DFT results

crystal, space group, method, volume [Å³/atom], measured
LiCuMnS2, P2/m, PBE, 16.2, -
ReAuZn2, P4/mmm, PET-OMat-S (machine-learned potential), 15.3, -
CsMg2InF6, Fm-3m, r2SCAN+rVV10, 13.9, -
K3V5O14, P31m, r2SCAN+rVV10, 14.3, "volume = 14.72 Å³/atom (100 K, diffraction)"
wurtzite MgSe, P63mc, LDA, 25.8, -
rock-salt LiCl, Fm-3m, PBE, 17.2, volume = 17.00 Å³/atom (diffraction)
W2IrCu, Pmm2, r2SCAN, 14.4, -
MgCdTe2, I-42d, PBE, 35.3, -